First-principles data

* TiSi2 contact to Si (100), with Cl segregation: r²SCAN with HSE06 band edges (remark: this method failed its lab check) ΦBn 0.46 eV, ΦBp 0.66 eV
* MnBaPF (P4/nmm, tetragonal): r2SCAN meta-GGA average Bader volume of Ba 24.7 Å^3, average Bader volume of Mn 13.5 Å^3, average Bader volume of P 29.7 Å^3, average Bader volume of F 14.8 Å^3
* LaCuSnS3 (P21/m), -1% biaxial strain in the (001) plane: r2SCAN meta-GGA (remark: doubtful: it relaxed to a cell whose proportions differ from the given one's by over 8%) min. optical phonon freq. at Γ (imag. as negative) 48.50 cm⁻¹, average electronic part of the relative permittivity 7.337, directionally averaged long-wavelength refractive index 2.709
* VO2(M2) (C2/m): r²SCAN+U magnetic ordering (Curie) temperature 74 K, magnetic ordering temperature in the mean-field approximation 111 K, ΘCW 111 K, spin wave (SW) bandwidth WSW 108 meV, spin-wave stiffness 65 meV Å², micromagnetic exchange stiffness 0.87 pJ/m; vs measured: VO2 (rutile, P42/mnm): Curie-Weiss temperature = -720 K (magnetic susceptibility)
* yttrium manganite (P2_1/m, monoclinic): r²SCAN+U calculated bandgap 2.1 eV; vs measured: YMnO3 (P63cm): optical gap = 1.35 eV (powder, absorption edge)
* Li6NI2Br (I4/m, tetragonal): r²SCAN shifted to the HSE06 gap direct absorption edge (α = 1 μm⁻¹) 3.71 eV, calculated optical absorption onset relative to Eg 0.17 eV, direct absorption edge (α = 10 μm⁻¹) 4.20 eV, α_dir(589 nm) 0.00 per μm, ideal PCE at 0.5 μm absorber thickness (direct transitions only) 0.5 %
* Zn3Ir2Sc3 (P-62m, hexagonal): r2SCAN meta-GGA reflectance at 450 nm 53 %, reflectance at 550 nm 52 %, reflectance at 633 nm 61 %, reflectance at 650 nm 62 %
* Hg4MgS5 (I-4m2, tetragonal): r²SCAN+rVV10 n(Hg 5d) per atom summed over filled states 10, occupied Hg 5d band center relative to the valence band maximum -6.39 eV, n(S 3p) per atom summed over filled states 5.1, occupied S 3p band center relative to the valence band maximum -2.57 eV
* rutile-type manganese(II) fluoride: DFT (PBE) (remark: without LO-TO splitting) highest-frequency Γ mode without LO–TO splitting 436 cm⁻¹; vs measured: highest zone-centre phonon = 476 cm⁻¹ (polarized Raman scattering at room temperature)
* NiCaSrSi (R3m, rhombohedral): r²SCAN+rVV10 Vzz at the Sr nucleus -3.81 ×10²¹ V/m², EFG asymmetry parameter η at the Sr site 0.00, absolute value of eQV_zz/h at the strontium nucleus 28.1 MHz, maximum strontium nuclear quadrupole resonance (NQR) frequency 4.68 MHz, Vzz at the Ca nucleus 0.04 ×10²¹ V/m², Vzz at the Ni nucleus 3.38 ×10²¹ V/m²
* ZnPt4La (P-6m2, hexagonal): r2SCAN meta-GGA enthalpy of formation -0.9 eV per atom
* MgPdAuSn (F-43m): r2SCAN meta-GGA elastic tensor component C11 116 GPa, elastic tensor component C12 102 GPa, elastic tensor component C44 46.4 GPa
* Sc2Mg3Ru (P4/mmm): r2SCAN meta-GGA average net Bader charge per Sc atom 1.35 e, average net Bader charge per Mg atom -0.11 e, average net Bader charge per Ru atom -2.37 e
* Sc2TiN2 (Immm): HISS cell volume per atom 13 Å3/atom
* Zn3BeO4 (Pmn21): r2SCAN meta-GGA dE_g/dT due to thermal expansion at 300 K -0.04 meV/K, zero-point lattice expansion (ZPLE) contribution to the band gap ZPR -25 meV, lattice-expansion term of the band-gap renormalisation at 300 K -30 meV
* Sn4CaSe6 (P1, triclinic), Mössbauer hyperfine parameters of 119Sn: r²SCAN+rVV10 average Mössbauer isomer shift (IS) referenced to CaSnO3 or SnO2 3.06 mm/s
* LaMgAl (P-62m): r2SCAN meta-GGA average net Bader charge per La atom 1.17 e, average net Bader charge per Mg atom 1.23 e, average net Bader charge per Al atom -2.40 e
* Pb3Mg5Rb2 (I4/mmm, tetragonal): r2SCAN meta-GGA g(EF) 0.38 per eV per atom
* Bi4O4ICl3 (P4mm, tetragonal): r²SCAN shifted to the HSE06 gap + spin-orbit coupling calculated optical absorption onset relative to Eg 0.68 eV, direct absorption edge (α = 10 μm⁻¹) 3.25 eV, α_dir(589 nm) 0.00 per μm, ideal PCE at 0.5 μm absorber thickness (direct transitions only) 7.7 %
* GaY2CaO (P4/mmm, tetragonal): r2SCAN meta-GGA Ca 3d partial density of states at the Fermi level per eV per Ca atom 0.31, Y 4d partial density of states at the Fermi level per eV per Y atom 0.73, Ga 4s partial density of states at the Fermi level per eV per Ga atom 0.001, Ga 4p partial density of states at the Fermi level per eV per Ga atom 0.016, O 2p partial density of states at the Fermi level per eV per O atom 0.020
* RhZnAgF6 (P-31c, trigonal), n-type conduction: r²SCAN + spin-orbit coupling (remark: The electrons are so heavy that they may hop rather than move in bands, which the calculation assumes) (S²σ/τ)_max at T = 300 K 15 ×10¹⁰ W/(m K² s), (S²σ/τ)_max at T = 900 K 16 ×10¹⁰ W/(m K² s)
* Th2PON (P3m1, trigonal): r2SCAN meta-GGA n(O 2p) per atom summed over filled states 4.7, occupied O 2p band center relative to the valence band maximum -4.18 eV, n(N 2p) per atom summed over filled states 3.9, occupied N 2p band center relative to the valence band maximum -2.04 eV
* Pd3Ca2Li (R-3m, rhombohedral), spin-orbit: if heavy: phonons alone in r²SCAN, at 300 K phonon contribution to the electrical resistivity at 300 K at the r2SCAN level, with any spin-orbit coupling (SOC) correction included 11.12 uOhm cm, electron mean free path λ at 300 K (r2SCAN, with any SOC correction) 17.2 nm
* Li4IClBr2 (I-4, tetragonal): HISS calculated bandgap 6.0 eV